Formula, Symmetry, System, Theory, Remark, Result, measured
TlMnCrCl6, P312, -, r²SCAN+U+rVV10, -, magnitude of the Mn spin magnetic moment with spin-orbit coupling 4.49 μ_B; magnitude of the Cr spin magnetic moment with spin-orbit coupling 2.76 μ_B; total spin magnetization with SOC 8.00 μB per formula unit, -
tetragonal TlCl₂, I4₁/a, p-type transport, r²SCAN with spin–orbit coupling, "The holes are so heavy that they may hop rather than move in bands, which the calculation assumes", Seebeck coefficient S at T = 600 K and doping concentration 1e+18 cm⁻³ 785 uV/K; Seebeck coefficient S at T = 600 K and doping concentration 1e+19 cm⁻³ 586 uV/K; Seebeck coefficient S at T = 600 K and doping concentration 1e+20 cm⁻³ 388 uV/K; Seebeck coefficient S at T = 600 K and doping concentration 1e+21 cm⁻³ 190 uV/K, -
TiZnInGa, Pmmm, -, r²SCAN, -, elastic constant C11 193 GPa; elastic constant C12 60.4 GPa; elastic constant C13 62.6 GPa; elastic constant C22 192 GPa; elastic constant C23 57.5 GPa; elastic constant C33 191 GPa, -
monoclinic Pu₂CdCs₃S₆, C2/m, -, r²SCAN+rVV10, -, saturation magnetic polarisation J_s 0.30 T; spin polarization of the density of states at the Fermi level 100 %, -
rhombohedral Y₂C₃N₆, R3̄c, "yttrium self-interstitial, assuming phase equilibrium with the bulk decomposition products", r²SCAN with HSE06 band edges, -, energy of formation for net charge +3 with the electron chemical potential at the VBM -6.39 eV; energy of formation for net charge +2 with the electron chemical potential at the VBM -3.21 eV; energy of formation for net charge 0 with the electron chemical potential at the VBM 3.55 eV; energy of formation for net charge -1 with the electron chemical potential at the VBM 7.29 eV; energy of formation for net charge -2 with the electron chemical potential at the VBM 12.08 eV, -
tetragonal GaCuMg₂Sr, I4mm, -, HSE, -, computed electronic band gap 0.00 eV, -
monoclinic Zn₃GeTe₂F₆, C2, -, r²SCAN, -, maximum longitudinal piezoelectric modulus e 0.40 C/m²; effective d_33 along the optimum direction 8.3 pC/N; highest piezoelectric d constant for shear deformation 16.5 pC/N; hydrostatic charge coefficient d_h (absolute value) 2.8 pC/N; maximum longitudinal g coefficient 94.4 mV m/N; maximum piezoelectric coupling k² for the thickness mode 2.4 %, -
Ti4MnCo3, P4/mmm, -, r²SCAN with spin–orbit coupling, -, spin magnetization 0.23 T, -
monoclinic BiLuO₄, C2/c, evaluated at temperature T = 300 K, r²SCAN, -, upper cut-off frequency enclosing 50% of the integrated spectral thermal conductivity κ(ω) for 100 nm grains 73 cm⁻¹; upper cut-off frequency enclosing 90% of the integrated spectral thermal conductivity κ(ω) for 100 nm grains 317 cm⁻¹, -
β-Li₃PO₄, Pmn2₁, -, r²SCAN, -, refractive index n_a (E ∥ a) 1.562; refractive index for polarisation parallel to the b-axis 1.557; refractive index for light polarized along the c axis 1.570, "refractive index 1.567 (at 589 nm, greatest principal value, optical mineralogy), refractive index 1.55 (lithiophosphate, at 589 nm, least principal value)"
Sr3MnN3, P63/m, -, r²SCAN, without LO-TO splitting, highest-frequency Γ mode without LO–TO splitting 692 cm⁻¹, -
tetragonal Ni₆PdPt₂ (100), P4₂/mnm, 7.7 Å thin film, optPBE-vdW, -, work function 4.98 eV, -
orthorhombic CaP₆N₁₂H₄, Cmce, -, r²SCAN, -, unsigned quadrupole coupling constant (QCC) of H 0.232 MHz; highest ν_NQR(H) 0.184 MHz, -
trigonal AlIn₂N₂Sb, P3m1, -, MACE-MPA-0 (machine-learned potential), doubtful: the cell is unstable against strain in DFT, G_VRH 18.79 GPa; VRH-averaged elastic modulus E 49.89 GPa; c11 124.2 GPa; c12 66.22 GPa; c13 14.40 GPa; c33 55.21 GPa, -
monoclinic CoScNa₂O₄, P2/m, -, r²SCAN, -, D_calc 4.246 g cm⁻³; mean nearest-neighbour distance 2.095 Å; unit-cell parameter a 5.159 Å; cell parameter along the b axis 3.036 Å; length of lattice vector c 5.629 Å; angle between the a and c axes of the conventional cell 108.4 degrees, -
interface between PtSr and HfO₂, -, -, r²SCAN with HSE06 band edges, a learned potential made the glass; doubtful, hole barrier height 4.43 eV, -